## InAl2P2As (P3m1)
PBEsol results
enthalpy of formation: -0.40 eV atom⁻¹

## (110)-oriented CsKSe surface (F-43m), 5.7 Å slab
WC results
VBM depth below vacuum: 3.03 eV

## La2Ni2I (Ama2)
r2SCAN results
net spin moment: 0.00 Bohr magnetons per atom

## SrTi(BO3)2 (R-3c)
r2SCAN results
net spin moment: 0.00 Bohr magnetons per atom

## CoReO4 (Cmmm)
r2SCAN+U+rVV10 results
density ρ: 8.07 g/cc
decomposition energy (negative if stable): -16 meV atom⁻¹

## AuIn2 (C1) with In richness of 0.25
PBE surface energies in the Wulff construction results
percentage of exposed {100} facets: 0.0 %
percentage of dominant facets: 42.9 %

## HgIn2S4 (Fd-3m)
HSE06 results
computed VBM–CBM gap: 1.45 eV
measured: band gap = 2.0 eV (spinel)

## Hf3Cd2B4 (P-3m1)
r2SCAN+rVV10 results
net spin moment: 0.00 Bohr magnetons per atom

## InAl2BN4 (P-42m), uniaxial strain ε = -2% along [001]
PBEsol results
average lateral strain: 0.670 %

## PtI2 (Pnnm)
r2SCAN+D4 results
density ρ: 6.94 g/cc
decomposition energy (negative if stable): 44 meV atom⁻¹
measured: PtI2 (P21/c): density = 7.65 g/cm³

## Cr2W5O13 (P-1)
r2SCAN+U results
density ρ: 9.04 g/cc
decomposition energy (negative if stable): 60 meV atom⁻¹

## (100)-oriented Hf4Rh3B3 surface (Pm-3m)
r2SCAN results
surface energy γ: 2.11 J/m2

## Ir2ZnSn2 (P-3m1)
r2SCAN results
density ρ: 12.62 g/cc
cohesive energy: 4.68 eV atom⁻¹
electronic density of states at the Fermi level N(EF): 0.36 per eV per atom

## ZnSi3P2 (Imm2)
r2SCAN results
density ρ: 3.04 g/cc
cohesive energy: 3.79 eV atom⁻¹
electronic density of states at the Fermi level N(EF): 0.144 per eV per atom

## Th3P4-type La3Te4
a learned potential, quasi-harmonic to first order, on a structure that the potential relaxed and DFT didn't results
orientationally averaged coefficient of linear thermal expansion α at 300 K from a machine-learned interatomic potential: 14.9 10⁻⁶/K
mean αL (ML potential, 300–1000 K): 15.1 10⁻⁶/K
MLIP-predicted mode-averaged Gruneisen parameter at T = 300 K: 2.06
αV KT (300 K, ML potential): 2.66 MPa/K
MLIP-predicted coefficient of thermal expansion αa at 300 K: 14.9 10⁻⁶/K
αb (300 K, MLIP): 14.9 10⁻⁶/K
measured: Grüneisen parameter = 1.76 (295 K, experimental thermodynamic value from Delaire et al. 2009)

## CsRbSc2Cl6 (P63/mmc)
r2SCAN+rVV10 results
enthalpy of formation: -2.33 eV atom⁻¹

## PaRu2Ga (Fm-3m)
r2SCAN results
enthalpy of formation: -0.53 eV atom⁻¹

## PdPtMn2 (F-43m)
PBEsol results
remark: not the ground state
density ρ: 11.93 g/cc
mean nearest-neighbour distance: 2.650 Å
cell parameter a: 6.119 Å
mean Pd-site bond distance (CN = 8): 2.650 Å

## BaZn2P2 (I4/mmm)
PET-OMAD-S (machine-learned potential) results
remark: without LO-TO splitting
maximum zone-center phonon frequency (no LO-TO splitting): 291 cm⁻¹

## KPtTl (Pnma)
r2SCAN results
cell volume per atom: 26.1 Å3/atom

## SrZn2P2 (P-3m1)
HSE06 results
computed direct band gap: 1.82 eV
measured: smallest direct gap = 1.89 eV (powder, diffuse reflectance)

## Ga2OTeI2 (Pmm2)
HSE06 results
computed VBM–CBM gap: 0.00 eV

## Mg5SiSb2 (R-3m), temperature: 300, doping: 20
a relaxation time of 10 fs in r2SCAN with spin-orbit coupling results
power factor S²σ at optimal electron doping at 300 K for a relaxation time of 10 fs: 7.2 μW/(cm K²)
power factor S²σ at optimal hole doping at 300 K for a relaxation time of 10 fs: 3.4 μW/(cm K²)

## GaP:Mg (N_Mg = 10^18.3 cm⁻³, T_growth = 900 °C, anion share = 0)
r2SCAN results
base-10 logarithm of the hole concentration per cm³: 18.20
acceptor ionization energy EA: 0.0392 eV
solute supersaturation Δμ: -0.0892 eV

## clausthalite (PbSe), P = 4 GPa
PBEsol results
cell volume per atom: 26.6 Å3/atom
measured: PbSe (Fm-3m) at ambient pressure: volume = 28.71 Å³/atom (diffraction)

## YIr3GaSi (Imma)
r2SCAN results
density ρ: 12.74 g/cc
decomposition energy (negative if stable): 16 meV atom⁻¹
cohesive energy: 6.39 eV atom⁻¹
electronic density of states at the Fermi level N(EF): 0.37 per eV per atom

## La3AsS3 (R3c)
r2SCAN results
ε_elec from r2SCAN: 9.43

## wurtzite SiGe (P63mc), -0.8% isotropic strain within the (0001) plane
PBEsol results
cell volume per atom: 20.9 Å3/atom

## Ba2Mn2CP2 (C2/m), double counting: fixed, kelvin: 600
PBEsol+DMFT at 600 K with a fixed double counting, paramagnetic results
gap in the paramagnetic DMFT spectral function: 0.0 eV
largest PM-state long-lived site magnetic moment along one axis calculated with DMFT: 3.4 μ_B
largest single-axis instantaneous local moment from dynamical mean-field theory: 3.56 μ_B

## TiSiO4 (Cmmm)
r2SCAN results
lowest q = 0 optical phonon frequency ν_opt (minus sign if imaginary): 121.6 cm⁻¹

## Mg2LaTe3F (P-6m2)
PBEsol results
cell parameter a: 4.222 Å
c-axis length: 11.22 Å
density ρ: 5.647 g/cc
mean nearest-neighbour distance: 2.797 Å
min. Mg–1NN distance: 2.932 Å
longest Mg bond length in the first coordination shell: 2.972 Å

## LiCa4(BO3)3 (Cc)
r2SCAN results
enthalpy of formation: -3.02 eV atom⁻¹